* Ta2WMo3 (P4/mmm): r2SCAN density 14.10 g cm⁻³, nearest-neighbor distance averaged over all atoms 2.758 Å, length of lattice vector a 3.196 Å, c-axis lattice parameter 9.612 Å, average distance from the W site to its 8 nearest neighbors 2.742 Å
* double perovskite RuNiLa2O6, (10-1) face, top layer 2 O, then O, from the bulk band edges: HSE06 CBM depth below vacuum 3.48 eV
* film of NbGa3 (001) on Ba3In2O6 (001): r2SCAN+rVV10 (remark: this method failed a lab check: work of separation) work of separation (WoS) 0.84 J/m^2
* Au4CuPd4 (I4/mmm): r2SCAN reflectivity at 450 nm 53 %, reflectivity at 550 nm 59 %, reflectivity at 633 nm 63 %, reflectivity at 650 nm 64 %
* MnCuRbBr6 (C2): HSE06 calculated min. direct gap 1.40 eV
* SnCaSeS (Pmm2), hole carriers: r2SCAN with spin–orbit coupling (remark: The undoped crystal's own electrons and holes change the coefficient by 10 μV/K or more up to 10¹⁸ per cm³ at 300 K, up to 10¹⁹ at 600 K and up to 10¹⁹ at 900 K, and the second set's often at heavier doping and lower temperature too. Those values hang on the gap, and on giving electrons and holes the same relaxation time. r2SCAN usually makes a gap too narrow. HSE06 gives these bands a gap of 0.13 eV) thermoelectric power at 900 K and a carrier density of 1e+18 cm⁻³ 47 uV/K, thermoelectric power at 900 K and a carrier density of 1e+19 cm⁻³ 119 uV/K, thermoelectric power at 900 K and a carrier density of 1e+20 cm⁻³ 126 uV/K
* Hg3Ni2La4 (P2/m): r2SCAN N(E_F) with SOC 0.69 per eV per atom
* AlAg2BS4 (I-4): r2SCAN electronic contribution to the dielectric constant 6.06, ionic dielectric constant ε_ion 2.41, index of refraction (n) 2.46, birefringence Δn 0.098, sub-bandgap reflectance 0.178, electronic polarizability α_e 22.3 Å³ per formula unit
* Ga2ZnRuSc4 (R-3m): r2SCAN ħω_p 2.9 eV, square root of the mean-square Fermi velocity 0.37 ×10⁶ m/s, N(E_F) for both spins 0.43 per eV per atom, electron–phonon mass-enhancement parameter λ 0.26, electron-phonon coupling parameter for transport 0.28, λ_tr-weighted median phonon energy 14 meV
* GaAuGe (P63mc): r2SCAN absolute value of the nuclear quadrupole coupling constant of germanium 10.8 MHz, highest-frequency Ge NQR line 1.80 MHz
* MnNaF4 (P21/c): r2SCAN+U net spin moment 0.67 Bohr magnetons per atom
* ordered Ca0.8Ba0.2Te (I4/mmm): r2SCAN+rVV10 hole effective mass (harmonic mean over directions) 0.361 m0
* Nb2Se9 (P-1), electron carriers: HSE06 with spin–orbit coupling thermoelectric power at 900 K and a carrier density of 1e+18 cm⁻³ -727 uV/K, thermoelectric power at 900 K and a carrier density of 1e+19 cm⁻³ -531 uV/K, thermoelectric power at 900 K and a carrier density of 1e+20 cm⁻³ -333 uV/K, thermoelectric power at 900 K and a carrier density of 1e+21 cm⁻³ -136 uV/K
* Ti4CdAu (Pmmn): HISS (remark: doubtful: it relaxed to a cell whose proportions differ from the given one's by over 8%) density of states within about 0.4 eV of the Fermi energy 0.504 states/eV per atom
* TiSe2 (titanium(IV) selenide) (P63mc): r2SCAN+rVV10 unscreened Drude plasma energy 1.54 eV, lowest bare plasma energy over all polarisations 0.22 eV, ħω of the lowest plasmon 6.97 eV, onset of interband transitions 0.38 eV, localized surface plasmon resonance quality factor −ε_1/ε_2 at 633 nm 0.09, percentage of solar radiation absorbed by an opaque slab 58 %; vs expt.: TiSe2 (P-3m1): plasma energy = 0.992 eV (single crystal, in the basal plane, 300 K, Drude-Lorentz fit to infrared reflectance)
* ScSr2SbO6 (P21/c), hole carriers: HSE06 with spin–orbit coupling thermoelectric power at room temperature and a carrier density of 1e+18 cm⁻³ 743 uV/K, thermoelectric power at room temperature and a carrier density of 1e+19 cm⁻³ 544 uV/K, thermoelectric power at room temperature and a carrier density of 1e+20 cm⁻³ 347 uV/K, thermoelectric power at room temperature and a carrier density of 1e+21 cm⁻³ 158 uV/K